Calculated properties

DFT (r2SCAN) gives TiTaNi6 (P-6m2) a second-order elastic constant C11 of 390 GPa, a second-order elastic constant C12 of 162 GPa, a second-order elastic constant C13 of 137 GPa, a second-order elastic constant C33 of 415 GPa and a second-order elastic constant C44 of 71.1 GPa.
DFT (r2SCAN) predicts that the (10-4) surface of BeZn2Si3As6 (C2) has a surface energy of 0.87 J/m^2.
r2SCAN+D3(BJ)-ATM predicts that the (010) surface of SnO (P212121) (8.2 Å film) has a surface energy of 0.61 J/m^2.
r2SCAN+SOC predicts that ordered Ga0.875Al0.125P (F-43m) has an intrinsic carrier density at 900 K of 1.5e+15 cm⁻³.
hybrid DFT (HSE06) predicts that Li2TlMnBr6 (R-3) has a size of the largest magnetic moment inside any manganese atomic sphere of 4.50 μ_B.
DFT (r2SCAN) predicts that TiFeCoSn (F-43m) has an interband imaginary permittivity ε″ at 3 eV of 19 and an interband imaginary permittivity ε″ at 5 eV of 9.9.
r2SCAN+rVV10 shifted to the HSE06 gap predicts that C18H12N2O4Zn (P-1) has a refractive index in the long-wavelength limit of 1.73, a high-frequency dielectric constant ε∞ of 3.00, a RI at 589 nm of 1.78, a long-wavelength refractive-index anisotropy of 0.224, a birefringence (λ = 589 nm) of 0.249 and an Abbe number Vd of 23.
r2SCAN with HSE06 band edges gives a V_O center in BaTe4O9 (C2/c) (8f (0.01, 0.5, 0.06)) (remark: further charges may be stable) an E_ZPL (electron capture, initial charge +2) of 2.22 eV, a reorganization energy for electron capture by the q = +2 defect of 1.40 eV, a mean phonon energy Eph for capture of an electron by the +2 charge state of 32 meV, a classical barrier for nonradiative electron capture in the +2 charge state of 0.12 eV, an Eem (radiative e⁻ capture, initial charge +2) of 0.82 eV and an emission FWHM at 300 K for electron capture in charge state +2 of 0.67 eV.
In the lab, C7H16F3NO3S (P-1) shows a volume of 10.01 Å³/atom (173 K, diffraction). r2SCAN+rVV10 predicts that C7H16F3NO3S (P-1) has an average volume per atom of 9.2 Å³/atom.
r2SCAN+SOC predicts that electrons in the conduction band of Ba3Sc2O6 (I4/mmm) has a thermopower S with 1e+18 carriers/cm³ at 300 K of -543 μV/K, a thermopower S with 1e+19 carriers/cm³ at 300 K of -344 μV/K, a thermopower S with 1e+20 carriers/cm³ at 300 K of -148 μV/K and a thermopower S with 1e+21 carriers/cm³ at 300 K of -21 μV/K.
r2SCAN+rVV10 gives Pd(001) on HfO2(111) (baddeleyite structure) (remark: this method failed a lab check: a work of adhesion's change between two substrates) an ideal work of separation of 1.33 J/m^2, a W_adh (upper limit 2 × metal surface energy) of 1.33 J/m^2 and a contact angle of 112 °.
DFT (r2SCAN) predicts that Rb3Se2S (P-62m) has a formation energy per atom of -1.10 eV atom⁻¹.
DFT (r2SCAN) predicts that Y5AsSe4 (Immm) has a bulk modulus of 84 GPa.
DFT-PBEsol gives FePd5 (P-62m) (remark: doubtful: two programs disagree under PBEsol) an electronic density of states near the Fermi level (within about 0.2 eV) of 0.774 states/eV per atom.
DFT (r2SCAN) gives Ba2CdB6O12 (R-3) an in-plane electron effective mass m*ab of 0.65 m₀ and an effective mass of electrons along the crystallographic c axis of 0.45 m₀.
hybrid DFT (HSE06) gives Sr4Mg3F14 (P-62m) a high-frequency dielectric constant ε∞ of 2.11, a RI of 1.45, a birefringence Δn of 0.008, a below-gap reflectance of 0.034 and an electronic polarizability of 17.9 Å³ per formula unit.